DFT results

Crystal	Symmetry	Case	expt.	Method	Remark	Result
1T-Ta₂CS₂	-	-	-	r2SCAN+rVV10	-	CIE 1976 lightness 59; redness (a*) -2; b* value -9; C* 10
TaNi₃(001)/ThOTe(001) junction	-	-	-	r2SCAN+rVV10	-	shortest interatomic distance across the interface 2.40 Å; interface dipole 0.164 eV
monoclinic ErSm₂Tl₃Se₆	C2/m, #12	-	-	r2SCAN+rVV10 shifted to the HSE06 gap	4f levels left out	calculated onset–gap separation (E_onset − E_gap) 1.05 eV; energy at which direct absorption first reaches 10 per micrometre 3.42 eV; direct optical absorption coefficient α at λ = 589 nm 0.00 per μm; maximum theoretical PV efficiency for a 0.5-micrometer-thick absorber (direct absorption only) 4.8 %
cubic BN	F4̄3m, #216	-	volume 5.91 Å³/atom (diffraction)	r2SCAN-L	-	V/N 5.9 Å^3/atom
triclinic TiAg₂BaSe₃S	P1, #1	-	-	r2SCAN+rVV10	-	elastic modulus c44 17.5 GPa; elastic modulus c55 19.4 GPa; elastic modulus c66 13.2 GPa; elastic modulus c14 -0.7 GPa; elastic modulus c15 4.2 GPa; elastic modulus c16 -3.5 GPa
trigonal Hg₂SeTe	P3m1, #156	cell parameters taken from Cd₂SeTe	-	DFT (r2SCAN)	-	wavenumber of the lowest-lying optical phonon at the Brillouin zone centre (negative if imaginary) 14.06 cm^-1
rock-salt HgTe	Fm3̄m, #225	-	-	r2SCAN+rVV10	-	real part of the dielectric function at 633 nm 20; imaginary part of the dielectric constant at a wavelength of 633 nm 28
Mn3GeO4	Pmn21	-	-	r2SCAN+U	-	B/G ratio 5.54; longitudinal elastic wave velocity (vl) 4.83 km s⁻¹; shear wave velocity 1.84 km s⁻¹; vm 2.09 km s⁻¹; Debye temp. 259 K; minimum lattice thermal conductivity κ_min 0.82 W/m-K
TlLa(SeO3)2	C2/c	-	-	DFT (r2SCAN)	-	Vzz at the Se nucleus -34.9 ×10²¹ V/m²; Se quadrupolar asymmetry parameter ηQ 0.20
trigonal VMoCr₂N₄	P3m1, #156	ε_biax = +0.8% in the (0001) plane	-	MACE-MPA-0 (machine-learned potential)	without LO-TO splitting	top zone-centre optical mode 539 cm^-1
LaIn0.75Sc0.25O3	Pnma	random alloy	-	DFT (r2SCAN)	-	enthalpy of formation -3.06 eV per atom
hexagonal Ga₂CuPdTi₂	P6̄m2, #187	-	-	DFT (r2SCAN)	-	ε2 at 0.5 eV excluding the intraband (Drude) term 33; ε2 at 0.75 eV excluding the intraband (Drude) term 28; ε2 at 1 eV excluding the intraband (Drude) term 27; ε2 at 1.25 eV excluding the intraband (Drude) term 25; ε2 at 1.5 eV excluding the intraband (Drude) term 25; ε2 at 2 eV excluding the intraband (Drude) term 20